Computed values

Task: estimate the harmonic phonons (r²SCAN+U, with PBEsol+U's Born charges) result for CuV2O6 in P-1, No. 2.
Answer: vibrational zero-point energy at the r2SCAN+U level 75.8 meV atom⁻¹, r2SCAN+U vibrational entropy S_vib at 298 K 168.3 J/(mol K) and r2SCAN+U harmonic constant-volume heat capacity at 298 K 162.0 J/(mol K)
In experiments on CuV2O6 (P-1), the heat capacity is 175.1 J/(mol K) (powder, 320 K, DSC).